DFT results

When Ca$_7$Zr$_3$Sb$_2$O$_{18}$ in P2$_1$/c is calculated with r2SCAN meta-GGA, the computed band gap E$_g$ is 4.5 eV. When GaAlN$_2$ in P3m1 ((0001) in-plane biaxial strain of +1.2%) is calculated with DFT (PBEsol), the atomic volume is 11 Å^3/atom. When K3Cu3P2 in R-3m (temperature: 600, doping: 19) is calculated with scattering in proportion to the density of states in r²SCAN, the n-type Seebeck coefficient S (10¹⁹ cm⁻³, 600 K, DOS-proportional scattering) is -357 uV/K and the p-type Seebeck coefficient S (10¹⁹ cm⁻³, 600 K, DOS-proportional scattering) is 428 uV/K. We ran r²SCAN+rVV10 on KNaCu$_5$P$_3$ in R3m and found that its magnetic moment is 0.0 μB/atom. We ran DFT-LDA on luzonite-type InGa$_3$P$_4$ and found that its atomic volume is 21 Å^3/atom. When HfZrSiN$_3$ in I4mm is calculated with DFT (PBEsol), the mean density of states in a window of roughly ±0.2 eV centred on E$_F$ is 0.135 states/eV per atom, the direction-averaged Drude plasma frequency is 4.425 eV, the free-carrier plasma energy in the ab plane is 5.191 eV, the c-axis Drude plasma frequency is 2.200 eV, the orientation-averaged ρλ product is 20.19 10⁻¹⁶ Ω m² and the in-plane ρλ product is 14.83 10⁻¹⁶ Ω m². When In$_2$GaAl$_5$As$_8$ in P-42m is calculated with HSE06 hybrid DFT, the computed band gap E$_g$ is 2.0 eV. We ran r2SCAN meta-GGA on LiPt$_7$ in Fm-3m and found that its E$_{form}$ is -0.3 eV/atom. When zinc-blende CdS in F-43m ((111) in-plane biaxial strain of -1%) is calculated with DFT (PBEsol), the polycrystalline longitudinal sound velocity is 4.221 km/s, the isotropic aggregate V$_S$ is 1.867 km/s and the Θ$_D$ (elastic) is 215.9 K. When unstrained CdS (P63mc) is measured, the longitudinal speed of sound is 4.5 km/s (single crystal, 300 K, piezoelectrically active mode). When unstrained CdS (hexagonal, point group 6mm, P63mc) is measured, the transverse speed of sound is 1800 m/s (single crystal, shear mode). When unstrained CdS (wurtzite, P63mc) is measured, the Debye temperature is 220 K. When AlN in Fm-3m is calculated with rSCAN, the computed E$_g$ (direct) is 6.498 eV. As measured, AlN (F-43m) has a smallest direct gap of 5.93 eV (film, spectroscopic ellipsometry). When CaTi$_2$SnO$_6$ in Fm-3m is calculated with DFT (PBEsol), the unit cell dimension a is 7.749 Å, the volumetric mass density is 5.003 g/cc and the nearest-neighbor distance averaged over all atoms is 2.098 Å. We ran HSE06 hybrid DFT on Rb$_2$PbGeBr$_6$ in Pc and found that its computed band gap E$_g$ is 2.5 eV. We ran r2SCAN meta-GGA on Eu$_2$Ta$_2$O$_7$Cl$_2$ in C2/m and found that its atomic volume is 14 Å^3/atom. We ran GFN1-xTB (tight binding) on SiC in P-6m2 and found that its atomic volume is 10 Å^3/atom. In the lab, SiC (R3m) shows a volume of 10.34 Å³/atom (diffraction). When NaTaCl$_6$ in P312 is calculated with r²SCAN+rVV10, the volumetric mass density is 3.20 g/cc, the signed distance to the hull of all other phases (positive above) is 20 meV atom⁻¹ and the cohesive energy of the solid is 3.94 eV/atom. When TbS$_2$ in Cc is calculated with r2SCAN meta-GGA (remark: 4f moments left out), the magnetic moment is 0.0 μB/atom. We ran r²SCAN+U on Na$_3$Fe$_6$O$_{10}$ in Pna2$_1$ and found that its volumetric mass density is 3.57 g/cc and its signed distance to the hull of all other phases (positive above) is 63 meV atom⁻¹. We ran r2SCAN meta-GGA on Ba2Ce2Mg2N5 in P-3m1 and found that its computed band gap E$_g$ is 0.0 eV. When TaNbSi in Pnma is calculated with DFT (PBE), the atomic volume is 17 Å^3/atom. We ran r2SCAN meta-GGA on CaO in I-43m and found that its E$_{form}$ is -2.9 eV/atom. Measurements on CaO (Fm-3m) find a formation enthalpy of -635 kJ/mol (298 K, Kubaschewski thermochemical tables). We ran TPSS on MgCdS$_2$ in P-4m2 (biaxially strained by +3% in the (001) plane, cell otherwise fixed) and found that its computed band gap E$_g$ is 2.2 eV. When Mg3Cr2Tc3O12 in R3 is calculated with r²SCAN+U, the E$_{form}$ is -2.3 eV/atom. We ran DFT (PBEsol) on CuAu-ordered InGaP$_2$ ((001) in-plane biaxial strain of +1.5%) and found that its strain component in the direction normal to (001) is -1.517 %. When Ni6SbTe2 in I4mm is calculated with isotropic Eliashberg theory in PBEsol, the superconducting transition temperature from isotropic Eliashberg theory is 0.0 K.